Simulation summary

- Ag3SbS4 (I-42m), (001) surface: r²SCAN+rVV10 surface ionisation energy 5.62 eV
- MgO8Ru2 (P1), (112) slab, terminated by half a plane of O, with Mg beneath, from the bulk band edges: r²SCAN+rVV10 surface ionisation energy 5.86 eV
- strontium titanium oxide (SrTiO3) (Imma), (101) slab, O-terminated, with Ti2O2 beneath, from the bulk band edges: HSE06 surface ionisation energy 7.21 eV [experiment: SrTiO3 (cubic perovskite, Pm-3m): surface ionisation energy 7.5 eV ((001) face, photoelectron spectroscopy)]
- GeP3Rb5 (Pnma), (001) slab, Rb-terminated, with P beneath, from the bulk band edges: HSE06 surface ionisation energy 2.36 eV
- MnV2O5 (Cmcm), (011) surface: r²SCAN+U surface ionisation energy 5.63 eV
- Al4BaO7 (C2/c), (31-1) slab, terminated by O (out of AlO), with half a plane of O, Al (out of AlO) and O beneath, from the bulk band edges: HSE06 surface ionisation energy 7.90 eV
- α-distrontium divanadate, (001) slab, O-terminated, with O and SrO2 beneath, from the bulk band edges: r²SCAN surface ionisation energy 6.95 eV
- NASICON-type CdO24P6Zr4, (0001) slab, Zr-terminated, with 3 O beneath, from the bulk band edges: HSE06 surface ionisation energy 8.48 eV